[PBEsol] monoclinic tungsten diarsenide [C2/m, #12], biaxial ε∥ = +2.4%, (100) plane: reflectance at 589 nm = 48.86 %, refractive index at 589 nm = 4.430, optical extinction coefficient at a wavelength of 589 nm = 2.273, refractive index at 193 nm = 1.715, optical extinction coefficient at a wavelength of 193 nm = 3.053
[AM05] tiemannite (mercuric selenide): cell volume per atom = 29.6 A^3/atom; vs expt.: volume 28.07 Å³/atom (diffraction)
[r²SCAN] monoclinic Fe3Mo5N8 [C2/m, #12]: volumetric mass density = 8.04 g/cc
[HSE06] cubic LAO [Pm-3m, #221]: median photon energy of the optical transitions = 11.07 eV
[r²SCAN] brownmillerite-type dicalcium aluminate (remark: signs depend on the cell's orientation): d15 = -4.3 pC/N, d24 = -0.8 pC/N, d31 = -3.9 pC/N, d32 = 0.7 pC/N, d33 = 2.4 pC/N
[r²SCAN] Fr2KScF6 [Fm-3m]: energy spacing of the two uppermost valence bands = 0.00 eV
[r²SCAN+D3(BJ)] TaS2 [R-3m]: lattice parameter a = 3.363 angstrom, c-axis length = 18.12 angstrom, volumetric mass density = 6.878 g/cc, mean NN distance = 2.465 angstrom, shortest Ta–neighbor distance in the first coordination shell = 2.465 angstrom, longest Ta–neighbour distance in the first coordination sphere = 2.465 angstrom; vs expt.: TaS2 (hexagonal, P63/mmc): density 6.86 g/cm³
[r²SCAN] rhombohedral Ce3PuO8 [R-3m, #166]: calculated direct gap Eg^dir = 1.07 eV
[PBEsol+U] NiRhTeO6 [P42nm]: electronic dielectric constant = 9.81, lowest zone-center optical phonon frequency = 101 cm⁻¹, maximum phonon frequency ω_max at Γ (with NAC) = 729 cm⁻¹, average polar-mode frequency ⟨ω⟩ = 280 cm⁻¹
[r²SCAN+rVV10] fcc Cu(100) on top of orthorhombic SrBi2Ta2O9(100): shortest distance across the interface = 1.92 angstrom, interface dipole = -1.01 eV
[r²SCAN+U] 8H-Ba2CrTaO6, evaluated at temperature T = 300 K: κL ∥ a (within one 100 nm grain) = 3.9 W/(m·K), lattice thermal conductivity along the b axis within a single 100 nm grain = 3.9 W/(m·K), grain-interior phonon thermal conductivity parallel to c at 100 nm grain size = 3.5 W/(m·K)
[r²SCAN] monoclinic Y3CoPt [P2_1/c, #14]: calculated band-gap energy = 0.00 eV
[r²SCAN] tetragonal Cd3SnSe4 [I-42m, #121], using the Cd3ZnSe4 cell parameters (remark: without LO-TO splitting): maximum zone-center phonon frequency (no LO-TO splitting) = 224 cm⁻¹
[r²SCAN] orthorhombic La2CuSn6 [Amm2, #38]: ΔHf = -0.53 eV per atom
[r²SCAN] La2InRhO6 [P21/c]: energy spacing of the two uppermost valence bands = 0.00 eV
[r²SCAN] hexagonal Cu10Sn3 [P6_3/m, #176], Mössbauer hyperfine parameters of 119Sn: Sn isomer shift relative to CaSnO3 or SnO2 = 1.53 mm/s, quadrupole splitting ΔEQ of Sn = -0.72 mm/s, tin electric field gradient (Vzz) = 8.64 ×10²¹ V/m², ηQ(Sn) = 0.03
[r²SCAN] orthorhombic Pr2SiO4Te [Pbcm, #57]: rms vibrational amplitude of praseodymium along a single axis at T = 0 K = 0.034 angstrom, rms vibrational amplitude of silicon along a single axis at T = 0 K = 0.040 angstrom, rms vibrational amplitude of oxygen along a single axis at T = 0 K = 0.055 angstrom, rms vibrational amplitude of tellurium along a single axis at T = 0 K = 0.038 angstrom
[HSE06] monoclinic BaSrSb2O6 [Cm, #8], using the BaSrBi2O6 cell parameters: energy at which optical absorption first reaches 10 per micrometre = 2.689 eV, reflectance at 589 nm = 18.95 %, refractive index at 589 nm = 2.542, optical extinction coefficient at a wavelength of 589 nm = 0.000, refractive index at 193 nm = 2.164, optical extinction coefficient at a wavelength of 193 nm = 0.838
[r²SCAN] SrCuSn4 [P21/m]: ωp = 4.77 eV, root-mean-square Fermi velocity = 7.33 ×10⁵ m/s, figure of merit ρ0λ = 17.1 ×10⁻¹⁶ Ω m², lowest Drude plasma frequency = 2.90 eV, maximum plasma energy ħω_p = 5.55 eV, ρλ product along the best axis = 13.3 ×10⁻¹⁶ Ω m²
[r²SCAN] tetragonal LiSiBO4 [I-4, #82] (remark: signs depend on the cell's orientation): electronic part of the linear electro-optic coefficient r63 = 0.26 pm/V, electronic part of the linear electro-optic coefficient r13 = -0.04 pm/V, electronic part of the linear electro-optic coefficient r51 = -0.04 pm/V, electronic part of the linear electro-optic coefficient r41 = 0.26 pm/V
[a hybrid's calculation of manganese's light (HSE06 ΔSCF on r²SCAN+U's structure, scaled to measurement)] monoclinic MgBe2S3 [Cc, #9]: Mn²⁺ emission energy = 2.04 eV
[r²SCAN with spin–orbit coupling] elpasolite Cs2NaYBr6 [Fm-3m, #225], hole transport: thermoelectric power at 600 K and a carrier density of 1e+18 cm⁻³ = 748 uV/K, thermoelectric power at 600 K and a carrier density of 1e+19 cm⁻³ = 550 uV/K, thermoelectric power at 600 K and a carrier density of 1e+20 cm⁻³ = 352 uV/K, thermoelectric power at 600 K and a carrier density of 1e+21 cm⁻³ = 162 uV/K
[GFN1-xTB (tight binding)] tetragonal indium(III) nitride [P4_2/mnm, #136], biaxial ε∥ = -1%, (001) plane: cell volume per atom = 18.2 A^3/atom; vs expt.: unstrained InN (P63mc): volume 15.39 Å³/atom (diffraction)
[r²SCAN+rVV10] orthorhombic Ba2ZnS3 [Pnma, #62], evaluated at temperature T = 300 K: wavenumber below which vibrational modes carry 50% of the heat current = 37 cm⁻¹, wavenumber below which vibrational modes carry 90% of the heat current = 87 cm⁻¹
[PBEsol] In2ScTi5Ag4 [I4/mmm]: cell volume per atom = 17.6 A^3/atom
[r²SCAN+rVV10] orthorhombic OsOBrCl [Imm2, #44]: net magnetization = 0.00 μB per atom
[LDA] Heusler MnCo2Ge, biaxial ε∥ = -1.5%, (001) plane: N(E) within ~0.2 eV of EF = 0.414 states/eV per atom, Fermi-surface average of vF = 4.093 10⁵ m/s, spin polarization around the Fermi energy = 44.15 %, highest spin moment of any atom = 2.896 μB, MAE per atom (> 0 for easy axis) = 0.029 meV atom⁻¹, Ku = 0.433 MJ/m³; vs expt.: unstrained MnCo2Ge (Fm-3m): ordered moment 3.25 μB (for Mn, XMCD)
[r²SCAN+rVV10] tetragonal HfTiMnIr [P4mm, #99]: N(E) within ~0.2 eV of EF = 0.186 states/eV per atom, Fermi-surface average of vF = 4.029 10⁵ m/s
[HSE06 with spin–orbit coupling] orthorhombic Sn(AsO4)F [Pnma, #62], hole transport: thermoelectric power at room temperature and a carrier density of 1e+18 cm⁻³ = 654 uV/K, thermoelectric power at room temperature and a carrier density of 1e+19 cm⁻³ = 457 uV/K, thermoelectric power at room temperature and a carrier density of 1e+20 cm⁻³ = 268 uV/K, thermoelectric power at room temperature and a carrier density of 1e+21 cm⁻³ = 119 uV/K
[r²SCAN+rVV10] amorphous In59Ga22Al19 oxide (remark: a learned potential made the glass): vibrational specific heat (harmonic, T = 100 K) = 0.179 J/g·K, vibrational specific heat (harmonic, T = 150 K) = 0.264 J/g·K, vibrational specific heat (harmonic, T = 200 K) = 0.331 J/g·K, vibrational specific heat (harmonic, T = 250 K) = 0.381 J/g·K, vibrational specific heat (harmonic, T = 300 K) = 0.419 J/g·K, vibrational specific heat (harmonic, T = 400 K) = 0.467 J/g·K
[HSE06] zircon (ZrSiO4), aluminum at the silicon position paired with lanthanum at the zirconium position (remark: Al_Si–La_Zr(+2) can rearrange into a lower defect; the host may rearrange around Al_Si–La_Zr(+2)): pair binding energy (positive = bound) for (Al_Si–La_Zr)•• formed from Al_Si• + La_Zr• = 0.56 eV
[HSE06] hexagonal cadmium selenide(11-20) surface [P6_3mc, #186], outermost layer CdSe, subsurface CdSe, from the bulk band edges: surface electron affinity (EA) = 4.73 eV; vs expt.: CdSe (hexagonal, P63mc): surface electron affinity 4.95 eV